Q: What does r2SCAN+rVV10 give for amorphous SiLaBON (24.1 at.% Si, 11.1 at.% La, 1.9 at.% B, 53.5 at.% O and 9.4 at.% N) (remark: a learned potential made the glass)?
A: The speed of sound (longitudinal) is 5.31 km/s and the transverse speed of sound is 2.98 km/s.

Task: estimate the r2SCAN+rVV10 result for RbTl2Br3 (Immm).
Answer: energy offset between the first and second valence bands 0.33 eV

Task: estimate the r2SCAN + spin-orbit coupling result for holes in SnB2S4 (Cccm).
Answer: peak relaxation-time-normalized power factor at 300 K 13 ×10¹⁰ W/(m K² s), peak relaxation-time-normalized power factor at 600 K 27 ×10¹⁰ W/(m K² s) and peak relaxation-time-normalized power factor at 900 K 38 ×10¹⁰ W/(m K² s)

Task: estimate the HSE06 result for a substitutional H impurity at the O site in anatase (titanium dioxide) (1/20 substitution).
Answer: theoretical largest spacing between adjacent energy levels near the Fermi level 3.561 eV and theoretical HOMO-LUMO gap 0.000 eV
In experiments on undoped TiO2 (anatase, I41/amd), the band gap is 3.2 eV.

Task: estimate the r2SCAN result for NbSbO$_{5}$ (C2/c).
Answer: Sb quadrupolar coupling constant C$_{Q}$ (absolute value) 118 MHz and frequency of the uppermost Sb NQR line 32.8 MHz

Q: What does r2SCAN give for LaYMg (C2/m)?
A: The nearest-neighbour Mg–Mg distance is 3.01 Å, the first-neighbor distance r(Y–Mg) is 3.37 Å and the first-neighbor distance r(La–Mg) is 3.49 Å.

Task: estimate the r2SCAN result for VCoPd (C2/m).
Answer: Co quadrupolar coupling constant C$_{Q}$ (absolute value) 10.4 MHz, frequency of the uppermost Co NQR line 2.13 MHz, Pd-site V$_{zz}$ 1.57 ×10²¹ V/m², η$_{Q}$(Pd) 0.71, Pd quadrupolar coupling constant C$_{Q}$ (absolute value) 25.0 MHz and frequency of the uppermost Pd NQR line 6.95 MHz

Q: What does LDA give for ScTaP$_{2}$ (R-3m)?
A: The average DOS within approximately ±0.2 eV of the Fermi level is 0.356 states/eV per atom and the mean magnitude of the group velocity on the Fermi surface is 5.376 10⁵ m/s.

Q: What does HSE06 give for MnPt$_{4}$CoNi$_{3}$ (Imm2)?
A: The theoretical VBM–CBM gap is 0.0 eV.

Q: What does r2SCAN give for Sc$_{3}$Pt$_{7}$Si$_{4}$ (C2/m)?
A: The incompressibility is 184 GPa.

Task: estimate the r2SCAN result for potassium hexafluorotantalate (KTaF$_{6}$) (Fm-3m).
Answer: m*$_{DOS}$ (electrons) 34 mₑ, effective DOS N$_{c}$ (T = 300 K) 4.9e+21 per cm³, CB1–CB2 separation 0.00 eV, m$_{h}$* 28 mₑ, DOS effective mass m*$_{DOS}$ (holes) 43 mₑ and effective density of states at the valence band edge at 300 K 7.2e+21 per cm³

Task: estimate the HSE06 + spin-orbit coupling result for electrons in C4H6ClCuN10 (P2/c) (remark: The electrons are so heavy that they may hop rather than move in bands, which the calculation assumes).
Answer: Seebeck coefficient S at T = 900 K and doping concentration 1e+18 cm⁻³ -583 uV/K, Seebeck coefficient S at T = 900 K and doping concentration 1e+19 cm⁻³ -551 uV/K, Seebeck coefficient S at T = 900 K and doping concentration 1e+20 cm⁻³ -354 uV/K and Seebeck coefficient S at T = 900 K and doping concentration 1e+21 cm⁻³ -150 uV/K

Q: What does r2SCAN+U shifted to the HSE06 gap give for Ba$_{3}$Fe$_{2}$WO$_{9}$ (P-3m1)?
A: The refractive index perpendicular to the c axis at 589 nm is 2.30 and the c-axis refractive index at 589 nm is 2.27.

Task: estimate the r2SCAN result for CaCoGe$_{2}$ (Cmcm).
Answer: resistivity–mean free path product along the worst axis 19.7 ×10⁻¹⁶ Ω m²

Q: What does LDA give for Ta$_{4}$Mo$_{3}$Ir (Pmmm)?
A: The formation energy from the elements is -0.3 eV atom⁻¹.

Task: estimate the r2SCAN result for Ta$_{6}$CrGa$_{2}$ (P-62m).
Answer: first-neighbor distance r(Ta–Cr) 2.49 Å and first-neighbor distance r(Ta–Ga) 2.76 Å